First-principles data

CaCu8Pd3 (#156)
functional: r²SCAN
Re(ε) at 633 nm: -7.0
Im(ε) at 633 nm: 22

CNb (#189)
functional: PBEsol
average volume per atom: 11.9 Å3/atom
observed: CNb (Fm-3m): volume = 11.16 Å³/atom (diffraction)

In4MgSr (#71)
functional: r²SCAN
worst-axis resistivity scaling figure of merit ρ_0 × λ: 25.0 ×10⁻¹⁶ Ω m²

monoclinic Ga2O3, nearest-neighbor Li(Ga)–Li(Ga) pair
functional: r²SCAN
remark: Li_Ga–Li_Ga(-4) may not be converged
E(d = 4.34 Å) − E(nearest pair) for q = -4 (lowest found): -0.12 eV

CdGeHgSe4 (#82)
functional: r2SCAN+rVV10
distance between the nearest germanium and selenium atoms: 2.37 angstrom
distance between the nearest cadmium and selenium atoms: 2.67 angstrom
distance between the nearest mercury and selenium atoms: 2.67 angstrom

Au2GeLa2Pd4 (#139)
functional: r²SCAN
electric field gradient (EFG) V_zz at lanthanum nuclei: -1.75 ×10²¹ V/m²
η of the EFG at La: 0.00
absolute value of the nuclear quadrupole coupling constant of lanthanum: 8.73 MHz
highest nuclear quadrupole resonance frequency of lanthanum: 1.87 MHz
electric field gradient (EFG) V_zz at palladium nuclei: -7.68 ×10²¹ V/m²
η of the EFG at Pd: 0.01

AsBa4O8Y (#65)
functional: LDA
average volume per atom: 15.5 Å3/atom

GaRhS3 (Pnma)
functional: r²SCAN
static k value: 9.6

CuMn3 (#129)
functional: r²SCAN
bulk modulus: 97 GPa

B-doped TaSi2(10-10)/Si(001) interface (B on Si site), 1.12·10¹⁴ at./cm²
functional: r²SCAN
remark: a nearly equal site gives another shift; an idealized interface; this method failed its lab check
n-type SBH: 0.64 eV
φ_B,p: 0.14 eV

zinc-blende SZn
functional: HSEsol
computed band gap: 3.23 eV
observed: band gap = 3.54 eV (zincblende, 300 K, direct)

ordered Sc3In0.5Al0.5 (#123)
functional: r²SCAN
electric field gradient (EFG) V_zz at indium nuclei: 1.07 ×10²¹ V/m²
η of the EFG at In: 0.00
absolute value of the nuclear quadrupole coupling constant of indium: 20.0 MHz
highest nuclear quadrupole resonance frequency of indium: 3.33 MHz
electric field gradient (EFG) V_zz at aluminum nuclei: -0.22 ×10²¹ V/m²
η of the EFG at Al: 0.00